| crystal | symmetry | system | method | remark | electronic heat capacity coefficient γ [mJ/(mol K²)] | measured |
|---|---|---|---|---|---|---|
| Ni6Zn2Ge | P-62m | (10-10) surface, 11.7 Å film | PBEsol+DMFT | - | 28.620 | - |
| hexagonal tricobalt nitride (Co3N) | No. 182 | (11-20) biaxial strain, ε = -2.25% | PBEsol+DMFT | - | 39.544 | - |
| tetragonal Ni$_2$Ba$_3$O$_6$ | No. 139 | - | PBEsol+DMFT | - | 60.85 | - |
| tetragonal IrCo$_7$Ti$_8$ | No. 139 | - | PBEsol+DMFT | - | 96.26 | - |
| cubic PtCo$_4$Hf | No. 216 | - | PBEsol+DMFT | - | 91.20 | - |
| TiRhCoSn | F-43m | (110) surface, 6.5 Å film | PBEsol+DMFT | not the ground state | 9.416 | - |
| ZrTiIr | Imma | - | PBEsol+DMFT | - | 6.126 | - |
| tetragonal PtPdZrGe$_2$ | No. 119 | - | PBEsol+DMFT | - | 5.890 | - |
| hexagonal cobalt metal(0001) surface (Co) | No. 191 | 5.6 Å slab | PBEsol+DMFT | - | 30.13 | - |
| orthorhombic AgCo$_7$ | No. 42 | - | PBEsol+DMFT | - | 158.32 | - |
| hexagonal Pt$_5$Co | No. 189 | - | PBEsol+DMFT | - | 74.58 | - |
| CuPtCo2O4 | P2/c | at 4 GPa | PBEsol+DMFT | - | 3.840 | - |
| cubic Rh$_3$V | No. 221 | +2.4% (111) biaxial strain, out-of-plane dimension fixed | PBEsol+DMFT | - | 7.112 | - |
| SrRhSn | P4/nmm | - | PBEsol+DMFT | - | 8.211 | - |
| Co3CuTi2 | P3m1 | at 4.5 GPa | PBEsol+DMFT | - | 43.770 | - |
| NiSi | Pmmn | +3.6% shear strain between [100] and [001] | PBEsol+DMFT | - | 1.376 | unstrained NiSi (Pnma): Sommerfeld coefficient 1.73 mJ/(mol K²) |
| monoclinic CoPTe | No. 14 | - | PBEsol+DMFT | - | 0.501 | - |
| orthorhombic Rh$_2$W | No. 71 | - | PBEsol+DMFT | - | 7.161 | - |
| hexagonal V$_6$HfP$_4$ | No. 187 | - | PBEsol+DMFT | - | 42.55 | - |
| hexagonal In$_3$RhIr$_2$Ti$_3$ | No. 189 | - | PBEsol+DMFT | - | 9.504 | - |
| tetragonal palladous oxide (PdO) | - | ε_[001] = +2%, uniaxial | PBEsol+DMFT | - | 1.502 | - |
| orthorhombic PtAgRuTi | No. 47 | - | PBEsol+DMFT | - | 11.820 | - |
| NbWC | P3m1 | - | PBEsol+DMFT | - | 2.688 | - |
| tetragonal MoTa$_2$Si$_2$ | No. 127 | - | PBEsol+DMFT | - | 7.515 | - |
| cubic RhBaSi | No. 198 | (110) biaxial strain, ε = -3% | PBEsol+DMFT | - | 5.835 | - |
| Sc3Ru3Ge2Si | P-62m | - | PBEsol+DMFT | - | 6.921 | - |
| cubic Zn$_6$Mo | No. 225 | - | PBEsol+DMFT | - | 14.791 | - |
| orthorhombic Al$_4$Ni$_2$CoIr | No. 25 | - | PBEsol+DMFT | - | 10.048 | - |
| orthorhombic CoMnB$_2$ | No. 26 | P = 6 GPa | PBEsol+DMFT | - | 16.900 | - |
| tetragonal CuCo$_2$Ru(100) surface | No. 119 | 5.3 Å slab | PBEsol+DMFT | - | 77.20 | - |
| cubic SnVNbTi(110) surface | No. 216 | 9.1 Å slab | PBEsol+DMFT | - | 11.916 | - |
| tetragonal NbZrSe$_4$ | No. 119 | - | PBEsol+DMFT | - | 6.198 | - |